Al3InSbAs3 (No. 156), under biaxial strain of +3% in the (10-10) plane
functional: DD-RSH-CAM
calculated smallest valence-to-conduction band gap at the same k-point: 0.775 eV

BiCr4Se8 (No. 166), neutral Vac_Se defect (site 1 of 2), 26-atom supercell
functional: r²SCAN
average outward relaxation of the first-neighbor shell around the defect: 0.210 angstrom
largest displacement magnitude among host-lattice atoms: 0.210 angstrom

TlAgB2F8 (No. 148)
functional: r²SCAN
electron effective mass: 0.79 m₀

Ga2PoSe2 (No. 109)
functional: r2SCAN+rVV10
n-type DOS effective mass: 0.87 m₀
effective DOS N_c (T = 300 K): 2e+19 cm⁻³
spacing of the two lowest CBs: 1.03 eV
m_h: 1.3 m₀
valence band DOS mass: 1.9 m₀
effective valence band density of states (300 K): 6.7e+19 cm⁻³

La3Al2Sn3 (Cmcm)
functional: r²SCAN
La 5d partial density of states at the Fermi level per eV per La atom: 0.72
La 4f partial density of states at the Fermi level per eV per La atom: 0.060
Al 3p partial density of states at the Fermi level per eV per Al atom: 0.20
Sn 5s partial density of states at the Fermi level per eV per Sn atom: 0.015
Sn 5p partial density of states at the Fermi level per eV per Sn atom: 0.24

Mo2TiSe6 (No. 156)
functional: rev-vdW-DF2
average volume per atom: 20.7 Å^3/atom

ZrPd2Pt8 (C2/m)
functional: r²SCAN
heat of formation: -0.43 eV/atom

TlPr2 (No. 59)
functional: r²SCAN
average volume per atom: 31.9 Å^3/atom

RuCuZn2 (Fm-3m)
functional: PBEsol+DMFT
maximum long-time d-shell magnetic moment in the paramagnetic phase: 0.086 Bohr magnetons
highest instantaneous on-site magnetic moment of the d electrons: 1.311 Bohr magnetons
quasiparticle mass enhancement: 1.152

MnNiCuSe4 (No. 74)
functional: r²SCAN
NN Cu–Se separation: 2.37 angstrom
NN Ni–Se separation: 2.46 angstrom
NN Mn–Se separation: 2.51 angstrom

C (Fd-3m), Si on C's site next to interstitial H
functional: HSE
pair binding energy (positive if bound) for Fermi level at the valence band maximum: 0.21 eV
pair binding energy (positive if bound) for Fermi level at the conduction band minimum: -0.01 eV

In3Ni (No. 63)
functional: r²SCAN
calculated band-gap energy: 0.00 eV

rock-salt SnSb (Fm-3m)
functional: r2SCAN+rVV10
relative energy of the zinc-blende phase: 277 meV atom⁻¹

Ga3PdLa (No. 119)
functional: r²SCAN
average interband contribution to Im(ε) in the 800–2500 nm range: 29

Ba2Au3Ga4Al (P-4m2)
functional: r²SCAN
ε_2^inter(3 eV): 11
ε_2^inter(5 eV): 6.0

Al2MgSe4 (No. 166)
functional: r2SCAN+D3(BJ)
calculated smallest valence-to-conduction band gap at the same k-point: 1.804 eV

ZnNi (No. 12)
functional: r²SCAN
width of the energy range where the principal components of Re ε differ in sign: 0.00 eV
average interband contribution to Im(ε) in the 800–2500 nm range: 28

NaHgScBr6 (P-31c)
functional: r2SCAN+rVV10
ΔE_hull: 34 meV atom⁻¹
cohesive energy per atom: 3.08 eV/atom
calculated density: 4.67 g/cm3
formation enthalpy with spin-orbit coupling: -1.410 eV/atom

Fe2ZrIn (Pmma)
functional: r²SCAN
worst-axis resistivity scaling figure of merit ρ_0 × λ: 88.4 ×10⁻¹⁶ Ω m²

AlMg2CuSe4 (No. 121), Vac_Se defect, growth conditions giving the lowest defect formation energy
functional: r2SCAN with HSE06 band edges
defect formation energy at mid-gap: 3.13 eV

ZnLa2 (No. 63)
functional: r²SCAN
Fermi-level density of states: 1.04 per eV per atom

HgPdK2H6 (No. 225)
functional: r²SCAN
heat of formation: -0.23 eV/atom

FeCuAg2F7 (No. 15)
functional: r2SCAN+U
max. phonon frequency: 584 cm^-1
average phonon frequency: 229 cm^-1
Debye temperature from the mean phonon frequency: 439 K
width of the widest forbidden frequency range between phonon bands: 14 cm^-1
zero-point energy: 42.5 meV atom⁻¹
constant-volume specific heat capacity at 298 K: 0.515 J/(g K)

Mg2MoPd9 (P4/mmm)
functional: r²SCAN
width of the energy range where the principal components of Re ε differ in sign: 0.00 eV
average interband contribution to Im(ε) in the 800–2500 nm range: 55

SbOF3 (No. 2)
functional: r2SCAN+rVV10 and r2SCAN
electron Fröhlich coupling constant: 3.54
polaron binding energy E_pol (electron): 178 meV
electron polaron mass: 1.6 m₀
dimensionless Fröhlich hole–phonon coupling constant: 14.5
effective longitudinal optical phonon frequency: 48 meV

FeLaO4 (No. 141)
functional: r2SCAN+U
electron effective mass: 2.30 m₀

ReK2Br4Cl2 (No. 12)
functional: r2SCAN+rVV10
effective hole mass along a direction tilted 3° from the normal to the b–c plane: 1.3 m₀
hole effective mass at 3 degrees from the crystallographic c direction: 2.5 m₀
m_h* along b: 2.7 m₀

Co9FeV2 (No. 123)
functional: r²SCAN
number of 3d electrons per vanadium atom in filled states: 3.9
DOS-weighted average of E − E_F over occupied V 3d states: -2.85 eV
number of 3d electrons per iron atom in filled states: 6.7
DOS-weighted average of E − E_F over occupied Fe 3d states: -3.13 eV
number of 3d electrons per cobalt atom in filled states: 7.8
DOS-weighted average of E − E_F over occupied Co 3d states: -2.61 eV

InAsS3 (No. 36)
functional: r2SCAN+rVV10 shifted to the HSE06 gap
refractive index for 589 nm light polarised parallel to the a-axis: 4.00
refractive index along the b axis at 589 nm: 3.68
index of refraction for c-polarized light (589 nm): 3.64

cubic perovskite lead hafnate
functional: HSE
calculated minimum direct band gap: 3.50 eV
calculated E_gap with SO coupling: 3.12 eV
calculated minimum direct band gap with spin-orbit coupling: 3.12 eV
measured: PbHfO3 (perovskite, Pbam): band gap = 3.4 eV (optical measurement)

MgSnF4 (P-1), (1-10) surface, ending in half a plane of Sn2F2 over F
functional: r²SCAN
outward shift δz of outer Sn atoms with respect to mid-slab: -0.02 angstrom
outward shift δz of outer F atoms with respect to mid-slab: 0.00 angstrom

USCl9 (No. 19)
functional: r2SCAN+rVV10
ΔE_hull: 0.0 meV atom⁻¹
cohesive energy per atom: 3.18 eV/atom
calculated density: 3.17 g/cm3
formation enthalpy with spin-orbit coupling: -1.288 eV/atom